DFT results

r2SCAN, harmonic predicts that ZrSb2 (space group I4/mcm) has a r2SCAN-calculated lowest optical vibrational frequency at Γ (minus sign for imaginary modes) of 53 1/cm, a highest Γ-point phonon frequency without LO-TO splitting (r2SCAN) of 246 1/cm, a lowest cell-doubling phonon frequency (r2SCAN, negative if imaginary) of 60 1/cm, a max. imag. phonon freq. (r2SCAN, listed as negative, 0 if none) of 0 1/cm, a maximum phonon frequency (r2SCAN) of 246 1/cm and an average phonon frequency ⟨ω⟩ calculated with r2SCAN of 135 1/cm.

HSE06 + SOC gives electrons in AlSiTe3 (space group P-31m) a maximum S²σ/τ at 300 K of 13 ×10¹⁰ W/(m K² s), a maximum S²σ/τ at 600 K of 40 ×10¹⁰ W/(m K² s) and a maximum S²σ/τ at 900 K of 65 ×10¹⁰ W/(m K² s).

DFT (r2SCAN) predicts that AlBaGa₂Ge (space group Imm2) has a stiffness coefficient c11 of 78.7 GPa, a stiffness coefficient c12 of 43.5 GPa, a stiffness coefficient c13 of 44.8 GPa, a stiffness coefficient c22 of 79.6 GPa, a stiffness coefficient c23 of 35.8 GPa and a stiffness coefficient c33 of 78.2 GPa.

r2SCAN shifted to the HSE06 gap predicts that Gd₄S₁₂Si₃ (space group P2₁/c) has a long-wavelength refractive index of 2.29, an electronic part of the relative permittivity (ε_el) of 5.25, a refractive index at 589 nm of 2.38, a birefringence in the long-wavelength limit of 0.026, a birefringence Δn at 589 nm of 0.032 and an Abbe number of 19.

DFT (r2SCAN) predicts that a complex of Li incorporated on the Al sublattice and C incorporated on the N sublattice in AlN (remark: C_N–Li_Al(+2) has rearranged away from the named sites; C_N–Li_Al can rearrange into a lower defect) has a metastable (+2/+1) CTL above the VBM of 1.47 eV.

DFT (r2SCAN) gives CaSbF6 (space group R-3) an in-plane (ab) electron effective mass of 5.7 mₑ and a m_e*[001] of 5.2 mₑ.

DFT (r2SCAN) predicts that Sn₃Th₅ (space group P6₃/mcm) has a volume per atom of 31.3 Å3/atom. In the lab, Sn3Th5 (P63/mcm) shows a volume of 30.53 Å³/atom (diffraction).

DFT (r2SCAN) predicts that Cu₉Ni₂Y₃ (space group Immm) has a plasma energy of 3.75 eV, a root-mean-square Fermi velocity of 4.33 ×10⁵ m/s, an electrical resistivity times electron MFP of 16.3 ×10⁻¹⁶ Ω m², a smallest principal plasma frequency of 2.90 eV, a maximum plasma frequency of 4.74 eV and a ρ_0λ along the best axis of 11.4 ×10⁻¹⁶ Ω m².